{"formula": "Sb2Se3 (antimony triselenide)", "sg": "#62", "case": "ultrathin sheet, 2 monolayers", "xc": "MACE-MPA-0+D3(BJ) (machine-learned potential)", "energy of cleavage [J/m²]": 0.50}
{"formula": "Ca3CTe", "sg": "#221", "xc": "HSE06 hybrid DFT", "theoretical bandgap energy [eV]": 0.07}
{"formula": "TiMoVC2", "sg": "#160", "xc": "PET-OMat-S (machine-learned potential)", "wavenumber of the lowest-lying optical phonon at the Brillouin zone centre (negative if imaginary) [1/cm]": 143.6}
{"formula": "K2IrBr6", "sg": "I4/m", "xc": "r²SCAN+rVV10", "density ρ [g/cm³]": 4.76, "energy relative to competing phases [meV/atom]": -28, "cohesive energy [eV atom⁻¹]": 3.13}
{"formula": "Rb4Hg3Sn3F18", "sg": "C2/m", "xc": "HSE06 hybrid DFT", "theoretical direct gap E_g^dir [eV]": 3.56}
{"formula": "rock-salt SrSe", "sg": "Fm-3m", "case": "+3% biaxial strain in the (001) plane", "xc": "WC", "atomic volume [A^3/atom]": 31.3, "measured": "unstrained SrSe (Fm-3m): volume 30.23 Å³/atom (diffraction)"}
{"formula": "B2 WMo", "sg": "#221", "xc": "DFT (PBE)", "remark": "doubtful", "⟨v_F⟩ [10⁵ m/s]": 5.724}
{"formula": "Heusler LiPd2Ge", "sg": "#225", "case": "-2% uniaxial deformation along [001]", "xc": "PET-MAD-S 1.6 (machine-learned potential)", "wavenumber of the lowest-lying optical phonon at the Brillouin zone centre (negative if imaginary) [1/cm]": 112.0}
{"formula": "BiSbSe3", "case": "ultrathin sheet, 2L, parallel, top-layer Se over bottom-layer Sb", "xc": "rev-vdW-DF2", "theoretical direct gap E_g,dir [eV]": 0.514}
{"formula": "RbAlW2O8 (rubidium aluminum tungstate)", "sg": "#3", "xc": "r2SCAN meta-GGA", "net magnetic moment μ [μB per atom]": 0.00}
{"formula": "NaLuHg2O4", "sg": "#12", "xc": "r2SCAN meta-GGA", "density ρ [g/cm³]": 8.83, "energy relative to competing phases [meV/atom]": -17, "cohesive energy [eV atom⁻¹]": 3.96}
{"formula": "K2Cd2SnP", "sg": "#51", "xc": "r2SCAN meta-GGA", "atomic volume [A^3/atom]": 29.6}
{"formula": "TbNiGe2", "sg": "#63", "xc": "DFT (PBE)", "remark": "4f levels left out", "theoretical bandgap energy [eV]": 0.00}
{"formula": "GaHf2AsTe2", "sg": "#115", "xc": "r2SCAN meta-GGA", "r2SCAN resistivity of a square wire of width 8 nm at room temperature [micro-ohm cm]": 148.5}
{"formula": "LuCuTe2", "sg": "#156", "xc": "r2SCAN meta-GGA", "density ρ [g/cm³]": 7.50, "energy relative to competing phases [meV/atom]": 32, "cohesive energy [eV atom⁻¹]": 4.16}
{"formula": "RbTaOCl4", "sg": "Pmn21", "xc": "HSE06 hybrid DFT", "theoretical bandgap energy [eV]": 4.11}
{"formula": "AlB2-type ThAl2(11-20)", "xc": "DFT (PBE)", "E_vac − E_F [eV]": 4.04}
{"formula": "Rb3Mn2As2F", "sg": "I4/mmm", "xc": "DFT (PBE)", "density ρ [g/cm³]": 4.13, "energy relative to competing phases [meV/atom]": 24, "cohesive energy [eV atom⁻¹]": 3.05, "N(E_F) [per eV per atom]": 0.04}
{"formula": "MgGa2", "sg": "#62", "xc": "r2SCAN meta-GGA", "atomic volume [A^3/atom]": 18.2, "measured": "MgGa2 (P63/mmc): volume 19.01 Å³/atom (diffraction)"}
{"formula": "HgTiO3", "sg": "R-3c", "xc": "HSE06 hybrid DFT", "theoretical direct gap E_g^dir [eV]": 2.82}
{"formula": "rocksalt titanium monocarbide", "sg": "#225", "case": "biaxial ε_∥ = +0.8%, (110) plane", "xc": "PET-OMAD-S (machine-learned potential)", "wavenumber of the lowest-lying optical phonon at the Brillouin zone centre (negative if imaginary) [1/cm]": 498.8}
{"formula": "Hg4SeF2", "sg": "#42", "case": "start: r²SCAN", "xc": "G0W0 from r²SCAN", "minimum direct band gap E_g (G0W0 on r2SCAN) [eV]": 2.04, "minimum direct gap minus fundamental gap from G0W0 on top of r2SCAN [eV]": 0.10}
{"formula": "Ho3AuO6", "sg": "P-1", "xc": "HSE06 hybrid DFT", "remark": "4f levels left out", "theoretical direct gap E_g^dir [eV]": 3.74}
{"formula": "Ba3TiTc2O9", "sg": "#123", "case": "double counting: following, kelvin: 600", "xc": "PBEsol+DMFT at 600 K, paramagnetic", "paramagnetic DMFT band gap [eV]": 0.9, "largest screened local moment along one axis from paramagnetic DMFT [μB]": 2.5, "largest DMFT instantaneous local moment m_inst along the spin quantisation axis [μB]": 2.75}
{"formula": "Cr3SnO8", "sg": "#12", "case": "ε_biax = +2.25% in the (001) plane, all other strains zero", "xc": "DFT-LDA", "mean nearest-neighbour distance [Å]": 1.913, "shortest Cr–X distance (X in the first shell) [Å]": 1.889, "longest Cr bond length in the first coordination shell [Å]": 1.963}
{"formula": "Ca3Co4Ge4", "sg": "#217", "xc": "r2SCAN meta-GGA", "density ρ [g/cm³]": 5.68, "cohesive energy [eV atom⁻¹]": 4.12}
{"formula": "PbO2 (lead(IV) oxide)", "sg": "#62", "xc": "r²SCAN+rVV10", "ΔH_f [eV atom⁻¹]": -0.96, "measured": "PbO2 (tetragonal, P42/mnm): formation enthalpy -277 kJ/mol"}
{"formula": "FeMo2O4", "sg": "#12", "xc": "r²SCAN+U", "density ρ [g/cm³]": 5.99, "energy relative to competing phases [meV/atom]": 83}
{"formula": "MnSb2 (manganese diantimonide)", "sg": "#58", "xc": "DFT-LDA", "ΔH_f [eV atom⁻¹]": 0.03}
{"formula": "Sr2GeS4", "sg": "P21/m", "xc": "r²SCAN+rVV10, averaged at 300 K", "mean hole effective mass m_h* [m_e]": 0.84}
{"formula": "PbTi4Cl4", "sg": "#164", "xc": "optB86b-vdW", "density ρ [g/cm³]": 4.77, "energy relative to competing phases [meV/atom]": 65, "N(E_F) [per eV per atom]": 0.28}
{"formula": "rock-salt RbF", "sg": "Fm-3m", "xc": "DFT (PBEsol)", "atomic volume [A^3/atom]": 22.0, "measured": "volume 22.43 Å³/atom (diffraction)"}